DFT (PBEsol) predicts that Sn2TaHf3 (P-3m1) (on the lattice of Ti3TaSn2) has a theoretical electronic band gap of 0.00 eV.

r2SCAN+U predicts that MoP4O12 (C2/c) has a stiffness matrix element C44 of 57.5 GPa, a stiffness matrix element C55 of 29.8 GPa, a stiffness matrix element C66 of 37.7 GPa, a stiffness matrix element C15 of -11.5 GPa, a stiffness matrix element C25 of -6.0 GPa and a stiffness matrix element C35 of -21.3 GPa.

r2SCAN meta-GGA gives CuNi2Co2 (I4/mmm) a mass density of 9.21 g/cm³, an energy relative to competing phases of 42 meV atom⁻¹, a cohesion energy of 4.51 eV per atom and an electronic density of states at the Fermi level N(EF) of 0.70 per eV per atom.

DFT (PBEsol) predicts that ordered Cs0.5Na0.5I (P4/nmm) (remark: doubtful) has an orientationally averaged effective hole mass (harmonic average) of 0.877 m0.

PET-OMat-S (machine-learned potential) predicts that Ru4CaSb12 skutterudite has a volume of 24.4 Å³/atom.

r2SCAN+U predicts that vanadium dioxide (Pbca) (at 300 K) (remark: These force constants put the top of the spectrum at 813 cm⁻¹, where frozen waves give 856, so the fit is doubtful) has a lattice thermal conductivity κL in the a direction of 13 W/mK, a LTC along the b-axis of 12 W/mK and a LTC along the c-axis of 14 W/mK. When VO2 (P21/c) is measured, the thermal conductivity is 3.5 W/(m K) (polycrystal, 99% dense, 295 K, laser flash).

HSEsol predicts that ordered Cs0.5Rb1.5PdH4 (P-4) (at 1 GPa) has a theoretical direct band gap of 4.244 eV.

r2SCAN with spin–orbit coupling gives PtSiSb (Pbca) a valence-band spin splitting of 0.00 meV, a linear spin-splitting coefficient for holes of 0.00 eV Å, a SOC-induced conduction-band spin splitting of 0.00 meV and a spin-splitting coefficient αCB of 0.00 eV Å.

SevenNet-0 (machine-learned potential) predicts that VZr3N4 (Pmm2) has a lowest optical phonon frequency at Γ (imaginary shown as negative) of 111.1 1/cm.

HSE06 hybrid DFT gives the point defect Li_Zn in In2ZnTe3Se (P1) a transition level ε(−/0) measured from the VBM of 0.04 eV and a transition level ε(−/0) measured down from the CBM of 1.60 eV.

r2SCAN+rVV10 shifted to the HSE06 gap gives ReTl2Br6 (Fm-3m) a refractive index in the long-wavelength limit of 2.24, an electronic part of the relative permittivity (εel) of 5.03, a real part of the complex refractive index at 589 nm of 2.38, a photon energy at which the direct absorption coefficient reaches 1 μm⁻¹ of 2.87 eV, a theoretical energy difference ΔE (absorption onset minus band gap) of 0.44 eV and a photon energy at which the direct absorption coefficient reaches 10 μm⁻¹ of 2.94 eV.

DFT-LDA predicts that calcium zirconate (R-3) (remark: doubtful) has an orientationally averaged effective hole mass (harmonic average) of 2.490 m0.

r2SCAN meta-GGA predicts that InCo4Sc5 (P4/mmm) has an electric field gradient Vzz at In of -7.78 ×10²¹ V/m², an electric field gradient asymmetry η at the indium nucleus of 0.00, a magnitude of the In quadrupole coupling constant of 145 MHz and a highest pure quadrupole resonance frequency of indium of 24.2 MHz.

HSE06 hybrid DFT gives the point defect Cd_W in triclinic copper tungstate (1 in 4) (remark: not the ground state) a theoretical max. energy gap near EF of 1.434 eV, a theoretical highest occupied to lowest unoccupied eigenvalue gap of 1.398 eV, a total magnetic moment per cell of 2 Bohr magnetons and a largest single-site spin moment (m_max) of 1.038 Bohr magnetons. As measured, undoped CuWO4 (triclinic, wolframite-related, P-1) has a band gap of 2.3 eV (300 K, optical absorption).

PBEsol+DMFT at 600 K with a fixed double counting gives Rh3YB2 (P6/mmm) a spectral weight on magnetic ions normalised to the total at the poorer edge of the DMFT energy gap, assigned 0 if there is no gap or a broad band sets it of 0.00 %.

r2SCAN+U predicts that VGaF3 (Pm-3m) has an average electron effective mass of 0.52 m0.

r2SCAN meta-GGA predicts that InNb4C2Sb (P-6m2) has a bulk modulus B0 of 172 GPa.

r2SCAN meta-GGA gives InCu3Pd4 (P4/mmm) an imaginary dielectric function ε2 (interband only) at 3 eV of 9.2 and an imaginary dielectric function ε2 (interband only) at 5 eV of 5.4.

r2SCAN meta-GGA predicts that Cu2O(SeO3) (P213) has a volume of 12.7 Å³/atom.

DFT (PBEsol) predicts that ZnMg2O3 (P-6m2) (-1% biaxial strain in the (0001) plane) has a lowest optical phonon frequency at Γ (imaginary shown as negative) of 104.4 1/cm, an average lattice thermal conductivity at room temperature of 23.38 W/mK, a lattice contribution to the thermal conductivity normal to the c axis at room temperature of 21.50 W/mK, a c-axis component of the lattice thermal conductivity tensor at room temperature of 27.15 W/mK and an average lattice thermal conductivity of the isotopically pure crystal at room temperature of 24.25 W/mK.

r2SCAN+rVV10 predicts that Ge3Te4 (R-3m) has a heat of formation of -0.03 eV per atom.

PBE0 gives the Si_Hf-Mg_Hf complex in ordered Hf0.5Zr0.5O2 (Pc) (an ordered alloy) (remark: some electrons of Mg_Hf–Si_Hf(-4) may be the host's own; Mg_Hf–Si_Hf(-4) may not be converged; some electrons of Si_Hf(-2) may be the host's own) a binding energy Eb (positive if bound) for Mg_Hf′′ + Si_Hf′′ ⇌ (Mg_Hf–Si_Hf)′′′′ of -0.05 eV.

r2SCAN meta-GGA predicts that RuFePuU (F-43m) has a volume of 16.7 Å³/atom.

r2SCAN meta-GGA gives TlCu6O8Cl (Fm-3m) a DOS at the Fermi level (SOC included) of 0.15 per eV per atom.

r2SCAN meta-GGA gives Pd4Nb5P4 (I4/m) an electron occupation of the 4d subshell per niobium atom of 4.3, an occupied Nb 4d band center relative to the Fermi level of -2.92 eV, an electron occupation of the 4d subshell per palladium atom of 9.1, an occupied Pd 4d band center relative to the Fermi level of -3.91 eV, an electron occupation of the 3p subshell per phosphorus atom of 3.6 and an occupied P 3p band center relative to the Fermi level of -5.24 eV.

r2SCAN meta-GGA predicts that AlPd4Sc5 (P4/mmm) has a reflectivity at 450 nm of 31 %, a reflectivity at 550 nm of 46 %, a reflectivity at 633 nm of 55 % and a reflectivity at 650 nm of 56 %.

r2SCAN+rVV10 predicts that C11H11N3O (P-1) has an electron effective mass along a direction 12° from [1−11] of 1.3 m0, an electron effective mass along a direction 17° from [10−1] of 5.0 m0 and an electron effective mass along a direction 13° from [011] of 10 m0.

r2SCAN meta-GGA gives CuCaLi3N2 (Imma) a NN Cu–N separation of 1.81 Å, a NN Li–N separation of 1.90 Å and a NN Ca–N separation of 2.47 Å.

DFT (PBEsol) predicts that Ag3Si (Pmm2) has a heat of formation of 0.13 eV per atom.

DFT (PBEsol) gives AlZnB4 (P6/mmm) (remark: without LO-TO splitting) an ω_max(Γ) of 947 1/cm.

r2SCAN meta-GGA gives Pd5HfAs (P4/mmm) an electron occupation of the 4p subshell per arsenic atom of 3.6 and an occupied As 4p band center relative to the Fermi level of -4.94 eV.

r2SCAN+rVV10 predicts that amorphous Zn56Sn44 oxide (remark: a learned potential made the glass) has a ρ of 6.145 g/cm³, an E of 109.650 GPa, a ⟨CN_cation⟩ of 4.976, an average bond length d_avg of 2.031 Å and an energy of formation of -1.668 eV per atom.